DFT results

## Sc-Cu-Sn compound Sc2Cu3Sn3 [P6_3/mcm], without spin polarization
r2SCAN meta-GGA results
crystallographic density Dx: 6.67 g/cm3
energy of cohesion: 3.97 eV per atom
density of states at the Fermi level: 0.554 per eV per atom

## K2Te [Fm-3m], +2% biaxial strain in the (001) plane, other dimensions held
DFT (PBEsol) results
strain energy per atom: 2.876 meV atom⁻¹
average in-plane normal stress (+ tensile, − compressive): 0.626 GPa

## calcium indium selenide (CaIn2Se4) [R-3m]
r2SCAN+rVV10 results
crystallographic density Dx: 5.41 g/cm3
E_compound − E_competing phases: 46 meV atom⁻¹
energy of cohesion: 3.72 eV per atom

## lithium palladium arsenide (Li2PdAs2) [I4_1/amd]
r2SCAN with the coupling to phonons results
Sommerfeld constant γ from r2SCAN: 3.74 mJ/(mol K²)

## rubidium potassium palladium oxide (RbKPdO2) [Imm2]
r2SCAN meta-GGA results
volume: 17.1 A^3/atom

## ruthenium dioxide [P4_2/mnm], (001) face, slab thickness = 10.8 Å
DFT (PBEsol) results
E_vac − EF: 4.37 eV
measured: RuO2 (P42/mnm): work function 5.1 eV

## Al3BS6 [P1]
r2SCAN meta-GGA results
formation energy: -1.01 eV per atom

## lithium copper chromium selenide (Li4Cu3Cr6Se12) [P1]
r2SCAN+rVV10 results
formation energy: -0.81 eV per atom

## β-cristobalite silica [I-42d], (110) face, slab thickness = 10.7 Å
PBE+D4 results
E_vac − E_CBM: 3.92 eV
measured: SiO2 (amorphous): surface electron affinity 0.9 eV (300 K, approximate)

## barium beryllium phosphide (Ba2BeP2) [Pmmn]
r2SCAN+rVV10 results
crystallographic density Dx: 4.27 g/cm3
E_compound − E_competing phases: 46 meV atom⁻¹
energy of cohesion: 4.12 eV per atom
density of states at the Fermi level: 0.04 per eV per atom

## zirconium copper hydride (Zr3CuH4) [P4/mmm]
r2SCAN meta-GGA results
magnetization M: 0.00 μ_B/atom

## w-boron nitride, (11-20) face, slab thickness = 7.6 Å
HSE06@PBE results
calculated minimum direct band gap: 5.737 eV
measured: BN (hexagonal layered, P63/mmc): smallest direct gap 6.36 eV (film, 300 K, photocurrent excitation spectroscopy)

## potassium iodide [Fm-3m]
DFT (PBEsol) results
B0: 12 GPa
measured: bulk modulus 11.7 GPa (NaCl structure, 298 K, adiabatic)

## Fe-Co-Pt-Ni compound Fe2Co3PtNi6 [Pm], (010) biaxial strain, ε = -1%
EAM (force field) results
strain energy per atom: 1.176 meV atom⁻¹
average in-plane normal stress (+ tensile, − compressive): -1.752 GPa

## AgCuI2 [I4/mcm]
LAK results
calculated energy gap: 0.62 eV

## K2CuTaSe4 [Fddd]
HSE06 hybrid DFT results
calculated energy gap: 2.33 eV

## NbSe2I2 [C2/m]
r2SCAN meta-GGA results
optical dielectric constant: 6.82

## lithium cobalt oxide (Li2CoO3) [C2/m]
r2SCAN+U+rVV10 results
magnetization M: 0.00 μ_B/atom

## Sc-Pd-Zn compound ScPd3Zn2 [Cmmm]
r2SCAN meta-GGA results
crystallographic density Dx: 9.11 g/cm3
energy of cohesion: 3.94 eV per atom
density of states at the Fermi level: 0.26 per eV per atom

## 27R-SiC [R3m], +3% uniaxial strain along [0001]
MEAM (force field) results
volume: 10.6 A^3/atom
measured: unstrained SiC (27-layer polytype, R3m): volume 10.34 Å³/atom (diffraction)

## Ta-Mo compound Ta2Mo3 [R-3m]
EAM (force field) results
lowest optical-branch frequency at the BZ center (negative for an imaginary mode): 128.7 cm⁻¹

## Sc2PtSn2 [Immm]
r2SCAN meta-GGA results
crystallographic density Dx: 7.93 g/cm3
E_compound − E_competing phases: 284 meV atom⁻¹
energy of cohesion: 4.71 eV per atom
density of states at the Fermi level: 0.70 per eV per atom

## NaYAsBr [R3m], (0001) biaxial strain, ε = +2%
GW (G0W0 from PBEsol) results
calculated minimum direct band gap: 3.152 eV

## BeWN2 [R3m]
r2SCANh results
volume: 8.8 A^3/atom

## barium monogermanide [Cmcm]
r2SCAN+rVV10 results
formation energy: -0.74 eV per atom

## thorium cobalt phosphide (ThCoP) [P6_3/mmc], without spin polarization
r2SCAN meta-GGA results
volume: 18.0 A^3/atom

## lead hafnium oxide (Pb3Hf2O7) [Fmm2]
HSE06 hybrid DFT results
calculated min. direct gap: 3.57 eV
crystallographic density Dx: 9.73 g/cm3
E_compound − E_competing phases: 89 meV atom⁻¹

## Ti-Pt compound Ti3Pt5 [Ibam]
DFT (PBE) results
magnetization M: 0.00 μ_B/atom

## CdS [P63/mmc]
DFT (PBEsol) results
remark: without LO-TO splitting
top zone-centre optical mode: 265 cm⁻¹
measured: CdS (F-43m): highest zone-centre phonon 246 cm⁻¹ (film, 4.1 nm, 100 K, in situ resonant Raman)

## Pt3Se2S4, two-dimensional crystal
DFT (PBE) results
calculated energy gap: 1.61 eV

## yttrium orthoaluminate perovskite, gap: HSE06
the Bethe-Salpeter equation (on r2SCAN's bands) results
Bethe-Salpeter binding energy Eb of the first singlet exciton: 0.687 eV
splitting between the lowest singlet and the lowest bright exciton: 77 meV
total oscillator strength per unit volume of the lowest-energy bright exciton: 0.42 per nm³
oscillator strength f of the lowest-energy bright exciton, maximized over light polarization: 1.3 per nm³

## strontium nickel silicide (Sr8NiSi) [P4/nmm]
r2SCAN meta-GGA results
volume: 45.7 A^3/atom